Computed values

| Compound | Symmetry | Case | Method | Remark | Result | experiment |
|---|---|---|---|---|---|---|
| Mg5Rh6Sn | Cmmm | - | DFT (r2SCAN) | - | states at the Fermi level 0.35 per eV per atom | - |
| Cu2MnSnO4 | P2/m, monoclinic | - | r2SCAN+U | - | shear modulus 40 GPa; Young's modulus 109 GPa | - |
| BaAg2Sn2 | I4/mmm, tetragonal | - | DFT (PBEsol) | - | formation energy -0.45 eV/atom | - |
| Fe2PdS4 | Pmn21, orthorhombic | - | r2SCAN+rVV10 | - | net magnetic moment 0.00 μB/atom | - |
| Zr5Ga2Sn2 | Cmce, orthorhombic | - | DFT (r2SCAN) | - | states at the Fermi level per eV per atom of its element (Zr 4d) 1.06; states at the Fermi level per eV per atom of its element (Ga 4s) 0.010; states at the Fermi level per eV per atom of its element (Ga 4p) 0.10; states at the Fermi level per eV per atom of its element (Sn 5s) 0.016; states at the Fermi level per eV per atom of its element (Sn 5p) 0.20 | - |
| SrCu2O2 | I41/amd, tetragonal | - | HSE12 | - | calculated smallest direct gap 3.690 eV | band gap = 3.3 eV (298 K) |
| CuZn15 | P-6m2, hexagonal | - | DFT (r2SCAN) | - | resistivity times mean free path along worst axis 14.1 ×10⁻¹⁶ Ω m² | - |
| Ta6MnGa2 | P-62m, hexagonal | - | DFT (r2SCAN) | - | absorption of a small sphere in water (400 to 700 nm) 12 μm²/μm³; absorption of a small sphere in water (700 to 1350 nm) 4.3 μm²/μm³ | - |
| Rb2InBiI6 | R3, rhombohedral | at a pressure of 2 GPa | hybrid DFT (HSE06) | - | calculated smallest direct gap 1.262 eV | - |
| NbGe2 | I4/mmm, tetragonal | lattice parameters set to VGe2 values | DFT (r2SCAN) | - | calculated band gap 0.00 eV | unstrained NbGe2 (P6222): band gap = 0 eV (a metal, no gap) |
| Sr2GaGeP | P21/m, monoclinic | - | hybrid DFT (HSE06) | - | calculated band gap 0.39 eV | - |
| SrCrO4 | P21/c, monoclinic | - | DFT (r2SCAN) | - | bulk over shear modulus 2.14; longitudinal sound speed 5.03 km/s; transverse sound speed 2.70 km/s; mean sound speed 3.01 km/s; Debye temperature 369 K; minimum lattice thermal conductivity 0.98 W/(m K) | - |
| NbTe3 | Cmcm | sheet, 1 layer | r2SCAN+D3(BJ) | - | cleavage energy 0.55 J/m2 | - |
| PuFeH4 | Cmcm | - | DFT (r2SCAN) | - | states at Fermi level with spin-orbit coupling 0.09 per eV per atom | - |
| Cs4K2SbP | P-6m2, hexagonal | [0001] axis strained uniaxially by +2% | DFT (r2SCAN) | - | volume 47.2 Å³/atom | - |
| BiPdSe | P213 | - | DFT (r2SCAN) | - | plasma energy 2.9 eV; root mean square Fermi speed 0.38 ×10⁶ m/s; states of both spins at Fermi level 0.49 per eV per atom; electron phonon coupling lambda 0.40; transport electron phonon coupling 0.40; phonon energy below which half of the transport coupling lies 13 meV | - |
| Cs3LaTm2Se6 | C2/m, monoclinic | - | r2SCAN+rVV10 | 4f levels left out | calculated band gap 2.24 eV | - |
| pyrochlore In2Si2O7 | - | T/K = 300 | DFT (r2SCAN) | - | median free path (heat carriers) 6.4 nm; median speed (heat carriers) 3.4 km/s; median lifetime (heat carriers) 1.9 ps | - |
| La2YBiTe2 | Imm2, orthorhombic | - | hybrid DFT (HSE06) | - | density of states within about 0.2 eV of the Fermi level 0.439 states/eV per atom | - |
| CdSe (11-20) [P63mc]/MoO3 (100) [Pnma] | - | - | r2SCAN+rVV10 with HSE06 band edges | - | valence offset (film less substrate) 2.73 eV; conduction offset (film less substrate) 0.979 eV | - |
| V3Si2O8 | Pc, monoclinic | T/K = 300 | r2SCAN+U | - | lattice thermal conductivity 15 W/(m K); isotopically pure lattice thermal conductivity 15 W/(m K); lattice thermal conductivity in 100 nm grains 7.9 W/(m K); lattice thermal diffusivity 5.3 mm²/s; isochoric heat capacity 2.74 MJ/(m³ K); heat capacity weighted anharmonic linewidth percent of frequency 0.95 | - |
| Pr2NiO4 | Cmce | - | r2SCAN+U | - | electrons per atom (filled shells, Pr 5d) 1.3; band centre from the valence band top (filled shells, Pr 5d) -3.56 eV; electrons per atom (filled shells, Ni 3d) 8.2; band centre from the valence band top (filled shells, Ni 3d) -2.92 eV; electrons per atom (filled shells, O 2p) 5.0; band centre from the valence band top (filled shells, O 2p) -3.07 eV | - |
| RbAuS3 | C2/c, monoclinic | - | r2SCAN+rVV10 | - | net magnetic moment 0.00 μB/atom | - |
| Sc5Y3N8 | P4mm, tetragonal | - | DFT (r2SCAN) | - | hole mass (harmonic mean over directions) 0.458 m_e | - |